First-principles data

When hexagonal Zn3S2Se (P6_3mc) is calculated with PBEsol, the volume is 20.3 Å³ per atom.
We ran r²SCAN with HSE06 band edges on the TaNi2Ga–AlP(001) interface (remark: this method failed its lab check) and found that its electron barrier is 0.77 eV and its hole barrier is 1.49 eV.
We ran r2SCAN on orthorhombic LaAuO2 (Immm) and found that its hole mass (along b) is 0.25 m_e, its hole mass (along a) is 1.5 m_e and its hole mass (along c) is 8.4 m_e.
We ran r2SCAN on Y2NbIr4Si3 (P-4m2) and found that its electrons per atom (filled shells, Y 4d) is 2.0, its band centre from the Fermi level (filled shells, Y 4d) is -2.86 eV, its electrons per atom (filled shells, Nb 4d) is 4.2, its band centre from the Fermi level (filled shells, Nb 4d) is -3.08 eV, its electrons per atom (filled shells, Ir 5d) is 8.1 and its band centre from the Fermi level (filled shells, Ir 5d) is -3.55 eV.
We ran HSE06 on cubic RhInBi (110) (F-43m) (slab thickness = 16.0 Å) and found that its work function is 4.38 eV.
When tetragonal Hf2VPt (110) (P4/mmm) (slab thickness = 9.2 Å) is calculated with BLYP (remark: doubtful), the work function is 3.26 eV.
We ran r²SCANh on trigonal Ba5Ta4O15 (P-3m1) (with r2SCAN cell and atomic positions) and found that its calculated band gap is 4.40 eV. Measurements on Ba5Ta4O15 (P-3m1) find a band gap of 3.98 eV (powder, UV-vis diffuse reflectance).
We ran r²SCAN+rVV10 on triclinic XeTe4O4F20 (P-1) and found that its mean Bader charge (Xe) is 2.01 e, its mean Bader charge (Te) is 3.78 e, its mean Bader charge (O) is -1.02 e and its mean Bader charge (F) is -0.65 e.
We ran r²SCAN+rVV10 on a Cu dopant on a Zn site (site 2 of 3) in zinc silicate-V (Imma) (on 1 of 8 sublattice sites) and found that its net spin moment of the cell is 1 μB and its largest spin moment on one atom is 0.701 μB.
We ran r2SCAN on hexagonal Y3CrAl3Si2 (P-62m) and found that its log moment slope with log volume is 0.89 and its hydrostatic bulk modulus is 90.5 GPa.
When monoclinic calcium pyroniobate (Ca2Nb2O7) (C2/m) is calculated with r2SCAN, the highest polar longitudinal frequency is 929 cm-1.
When monoclinic Tl2PbHgO2 (P2_1/m) is calculated with r²SCAN+rVV10, the electrons per atom (filled shells, Pb 6p) is 1.3, the band centre from the valence band top (filled shells, Pb 6p) is -3.14 eV, the electrons per atom (filled shells, Hg 5d) is 10, the band centre from the valence band top (filled shells, Hg 5d) is -6.70 eV, the electrons per atom (filled shells, O 2p) is 4.9 and the band centre from the valence band top (filled shells, O 2p) is -2.84 eV.
When tetragonal CsNi(CN)2Br (I4/mmm) is calculated with HSE06, the electronic permittivity is 3.14, the refractive index is 1.77, the birefringence is 0.007, the reflectance below the gap is 0.078 and the electronic polarisability is 14.6 Å³ per formula unit.
We ran r2SCAN on rhombohedral Pr3NdZr4O14 (R-3m) and found that its mean Bader charge (Pr) is 2.25 e, its mean Bader charge (Nd) is 2.24 e, its mean Bader charge (Zr) is 2.69 e and its mean Bader charge (O) is -1.41 e.
When monoclinic Hf4TaIr2Cu3Al2Sn3 (C2) is calculated with r2SCAN, the volume is 19.3 Å³ per atom.
We ran HSEsol on rock salt ytterbium monoselenide (Fm-3m) and found that its formation energy is -2.21 eV per atom. Experimentally, YbSe (Fm-3m) has a formation enthalpy of -2.3004 eV/atom (298 K).
When orthorhombic YCo2Ga5 (Immm) is calculated with r2SCAN, the states at the Fermi level per eV per atom of its element (Y 4d) is 0.39, the states at the Fermi level per eV per atom of its element (Co 3d) is 0.98, the states at the Fermi level per eV per atom of its element (Ga 4s) is 0.027 and the states at the Fermi level per eV per atom of its element (Ga 4p) is 0.23.
We ran r²SCAN+U on AgCoF5 (C2/m) and found that its electron mass (at 15° from a) is 3.3 m_e, its electron mass (along b) is 3.6 m_e and its electron mass (at 15° from the normal to the ab plane) is 20 m_e.
We ran a photodiode's simulation (drift-diffusion from r²SCAN and HSE06, with an input set by hand) on rhombohedral La3BiS6 (R-3) (wavelength: 405, thickness: 500, diameter: 20, bias: 1.2, gap: HSE06, bands: semilocal, shift: 0.39) (remark: with an input set by hand) and found that its photodiode bandwidth is 5.29 GHz, its quantum efficiency at 405 nm is 61 %, its bandwidth-efficiency product is 3.21 GHz and its saturation current density is 3050.1 A/cm².
When a neutral Ca interstitial in Ca2SnBiO6 (R3) (30-atom cell, from the pure elements) is calculated with LDA (remark: doubtful: it includes the strain energy of another functional's geometry), the formation energy is -3.90 eV.
We ran r2SCAN on tetragonal Mo2IrNi (P4/mmm) and found that its density of states within about 0.2 eV of the Fermi level is 0.659 states/eV per atom, its mean Fermi velocity is 4.417 10⁵ m/s, its shear modulus (Hill average) is 138.5 GPa, its Young's modulus (Hill average) is 358.8 GPa, its elastic constant C11 is 390.2 GPa and its elastic constant C12 is 257.0 GPa.
When non-crystalline Zr0.58Pb0.37Ba0.05O1.58 is calculated with r²SCAN+rVV10 (remark: a learned potential made the glass), the Cahill-Pohl minimum thermal conductivity at 300 K is 0.62 W/(m K), the Cahill-Pohl minimum thermal conductivity at high temperature is 0.66 W/(m K), the longitudinal speed of sound is 3.73 km/s and the transverse speed of sound is 1.92 km/s.
When cubic PtIn6Ge2O9 (Fm-3m) (calculated at 300 K) is calculated with r2SCAN, the cubic forces at classical thermal displacements percent of harmonic is 15, the four phonon percent of heat carrying phonons scattering is 19 and the tunnelling percent of conductivity is 21.
We ran r2SCAN on BaBiO2(NO3) (Cm) and found that its calculated non-polar reference's band gap is 0.45 eV.